DFT results

HSE06 predicts that RbCoZnH6 (P312) has a computed least direct gap of 4.01 eV and a computed band gap with spin-orbit coupling of 3.31 eV.
vdW-DF-cx predicts that antifluorite magnesium germanide (No. 225) has a bulk modulus of 51 GPa. In experiments on Mg2Ge (Fm-3m), the bulk modulus is 54.6 GPa (single crystal, from measured single-crystal elastic constants).
CAM-B3LYP+SOC gives K2ThCu2S4 (No. 12) ((100)-plane biaxial strain: +1.5%, cell clamped out of plane) a computed band gap of 4.9 eV. When unstrained K2ThCu2S4 (C2/m) is measured, the band gap is 2.17 eV (optical measurement).
PBEsol gives ordered LaGe0.25Si0.75 (No. 25) a volume of 25 Å³ per atom.
r2SCAN predicts that ZrCoPdAl (No. 216) has a colour CIELAB (L*) of 75, a colour CIELAB (a*) of -3, a colour CIELAB (b*) of 5 and a colour CIELAB (C*) of 6.
DD-PBE0 gives Ca2SiF8 (No. 12) (cell parameters taken from Sr2SiF8) a computed band gap of 12.6 eV.
r2SCAN gives HfWMn4 (No. 216) a states at Fermi level with spin-orbit coupling of 0.77 per eV per atom and a cohesive energy with spin-orbit coupling of 4.40 eV/atom.
HSE06 gives Nb3TiC4 (Cmmm) a volume of 11 Å³ per atom.
Boltzmann equation in r²SCAN predicts that La3BiO7 (Cmcm) has a share of the lattice thermal conductivity that is tunnelling between modes at 300 K by the Boltzmann equation in r2SCAN of 14.74 %, a ratio of the best direction's lattice thermal conductivity to the worst's at 300 K by the Boltzmann equation in r2SCAN of 1.81, a lattice thermal conductivity in its worst direction at 300 K by the Boltzmann equation in r2SCAN of 2.38 W/(m K), a mean width of the phonons, as a share of their frequency, at 300 K by the Boltzmann equation in r2SCAN of 4.41 % and a mean lattice thermal conductivity at 300 K by the Boltzmann equation in r2SCAN of 3.23 W/(m K).
r²SCAN with spin–orbit coupling predicts that SrLaCuSe3 (No. 63) has a valence split off energy of 0.15 eV, a valence spin splitting of 0.00 meV, a valence spin splitting coefficient α of 0.00 eV Å, a conduction spin splitting of 0.00 meV and a conduction spin splitting coefficient α of 0.00 eV Å.
r2SCAN predicts that Ge2TcO6(10-12) (No. 162) (remark: may be polar) has a surface energy of 1.6 J/m².
r²SCAN+rVV10 gives C13H10CuN2O4 (P21) an exfoliation energy of 13.3 meV/Å², an exfoliation energy of 9 meV/atom, a layer ionisation energy of 5.07 eV and a layer electron affinity of 3.50 eV.
vdW-DF gives ordered GaAs0.4Sb0.6 (No. 160) (-0.75% biaxial strain parallel to (0001)) a volume of 29 Å³ per atom.
r²SCAN+rVV10 gives P-62m TaN(10-11) on Im-3m Ra(100) a work of separation of 1.43 J/m², a shortest distance across of 2.72 Å and a contact potential of 1.79 eV.
r2SCAN gives K6U2Mo4O21 (No. 2) an electrons per atom (filled shells, Mo 4d) of 3.4, a band centre from the valence band top (filled shells, Mo 4d) of -3.75 eV, an electrons per atom (filled shells, O 2p) of 4.7 and a band centre from the valence band top (filled shells, O 2p) of -2.07 eV.
HSE06 predicts that a nitrogen-on-selenium substitution (N_{Se}) in Mg2ZnSeS2 (No. 36) has a transition level above valence band (0/-1) of 0.96 eV and a transition level below conduction band (0/-1) of 2.85 eV.
r2SCAN predicts that BaSr2Hf6N9 (P-31m) has a computed band gap of 0.0 eV.
r2SCAN gives antimony-121 Mössbauer spectra of Sr2Ir4GeSb3 (No. 115) a mean isomer shift against InSb of 2.26 mm/s.
r²SCAN shifted to the HSE06 gap predicts that FrNp2O6 (No. 2) has an onset of direct absorption at 1 per μm of 3.13 eV, a computed onset above band gap of 0.09 eV, an onset of direct absorption at 10 per μm of 4.83 eV, a direct absorption at 589 nm of 0.00 per μm and an efficiency of an ideal solar cell 0.5 μm thick by direct absorption of 3.3 %.
r2SCAN predicts that Ba6AgGa2 (Immm) has a states at the Fermi level per eV per atom of its element (Ba 5d) of 0.73, a states at the Fermi level per eV per atom of its element (Ag 4d) of 0.014, a states at the Fermi level per eV per atom of its element (Ga 4s) of 0.031 and a states at the Fermi level per eV per atom of its element (Ga 4p) of 0.76.
r2SCAN predicts that ordered Sc0.25In0.5Al0.25N (No. 65) (pressurized to 4.5 GPa) has a volume of 11 Å³ per atom.
r²SCAN with HSE06 band edges gives interstitial hydrogen (H_{i}) in monoclinic bismuth titanate (remark: further charges may be stable) a transition level above valence band (+1/-1) of 3.22 eV and a transition level below conduction band (+1/-1) of 0.61 eV.
r2SCAN gives Sr2LaCu2GaO7(100) (No. 46) (a half-occupied layer of La termination above 2 O) (remark: The ionisation energy lies outside the usual range, so it may be wrong) an outer atoms move out from slab middle (La) of -0.39 Å.
r²SCAN+rVV10 predicts that germanium monoxide (No. 31) has a mean Bader charge (Ge) of 1.30 e and a mean Bader charge (O) of -1.30 e.
DD-r²SCANH with spin-orbit coupling gives gallium arsenate (No. 65) an excess of the least direct gap over the band gap by DD-r2SCANH of 0.00 eV.
r2SCAN gives La7Ag2Te2 (Imm2) a field gradient Vzz (Ag) of -8.46 ×10²¹ V/m² and a field gradient's asymmetry (Ag) of 0.02.
r2SCAN predicts that La3AuAl3Sn2 (No. 189) has a shear modulus of 24.5 GPa, a Young's modulus of 65.3 GPa, a Poisson ratio of 0.33, a density of 6.74 g/cm³, a hydrostatic bulk modulus of 64.8 GPa and a universal anisotropy index of 5.6.
r2SCAN gives ordered Hg0.2Mg0.8Se0.8Te0.2 (No. 44) a mean electron mass of 0.22 electron masses.
r2SCAN gives SmNi2As2 (No. 129) a plasma frequency of 3.95 eV, a rms Fermi velocity of 5.43 ×10⁵ m/s, a resistivity times mean free path of 18.0 ×10⁻¹⁶ Ω m², a lowest plasma frequency of 3.18 eV, a highest plasma frequency of 4.29 eV and a resistivity times mean free path along best axis of 14.9 ×10⁻¹⁶ Ω m².
r2SCAN predicts that Ta2Ni3Si(11-22) (No. 194) (remark: on (11−22), O next to Ta, H to Ni and Ta) has a barrier to splitting adsorbed H2O in r2SCAN of 0.35 eV, an energy of H2O's fragments side by side in r2SCAN of -2.33 eV and a transition-state energy for splitting H2O in r2SCAN of -0.758 eV.
r2SCAN predicts that cubic antiperovskite La3AlN has a density of 5.73 g/cm³, an energy above competing phases of -65 meV/atom, a cohesive energy of 4.92 eV/atom and a states at Fermi level of 0.46 per eV per atom.
r2SCAN gives CaPaAsO2 (No. 107) an energy of formation of -2.9 eV per atom.